Calculated properties

formula	space group	system	functional	remark	formation energy [eV/atom]	experiment
Sn3Si4As3P4	P-6	-	rev-vdW-DF2	-	-0.1	-
TaRuAu	I4mm	-	r2SCAN	-	-0.2	-
BaAg2SnS4 (barium silver tin sulfide)	I222	-	revPBE	-	-0.7	-
Li5HBr3F	Cm	-	PBEsol	-	-1.6	-
Y-Au-Zn compound Y3AuZn2	P-3m1	-	r2SCAN	-	-0.6	-
orthorhombic Ag8SiS6	-	-	optB86b-vdW	it relaxed far from the starting structure	-0.2	-
YTaN2 (yttrium tantalum nitride)	P3m1	P3m1 order with 38% unlike pairs	MACE-MPA-0 (machine-learned potential)	-	-1.4	-
SnMoHf2Te6S2	P2/m	-	r2SCAN+rVV10	-	-0.7	-
Cd3MgSeTe2S	Pm	-	PBEsol	-	-0.6	-
Na2CS3	C2/c	-	r2SCAN	-	-0.6	-
SmCo2B2	I4/mmm	-	r2SCAN+rVV10	-	-0.5	-
Ca2Ge3	Cmcm	-	r2SCAN	-	-0.6	-
NbNdNaKO5	P4/nmm	-	r2SCAN	-	-2.9	-
V-Mo compound V3Mo5	P4/mmm	-	SevenNet-0 (machine-learned potential)	-	-0.1	-
Ca-Ni-Ga compound Ca2Ni3Ga5	Ibam	-	r2SCAN	-	-0.5	-
La-Ga compound LaGa2	Fd-3m	-	r2SCAN	-	-0.6	LaGa2 (P6/mmm): formation enthalpy -208 kJ/mol (by direct synthesis calorimetry)
Hg3PO4Cl	P213	-	r2SCAN	-	-1.3	-
Al4InAs2Sb3	Cm	-	LDA	doubtful: it includes the strain energy of another functional's geometry	-0.3	-
MgGa2SiN4	I-42m	-	r2SCAN	-	-1.0	-
antifluorite magnesium plumbide	-	-	PBE	-	-0.1	formation enthalpy -52.72 kJ/mol, or -0.1821 eV/atom (antifluorite, 300 K)
Na2CdPbO4	I-42m	-	MACE-MPA-0 (machine-learned potential)	-	-1.3	-
Sn5STe4	R-3m	-	optB88-vdW	doubtful: it includes the strain energy of another functional's geometry	-0.4	-
Mo2SiGe3	C2	-	LDA	doubtful: it includes the strain energy of another functional's geometry	-0.2	-
YHTeSe	Pm	-	vdW-DF-cx	-	-1.0	-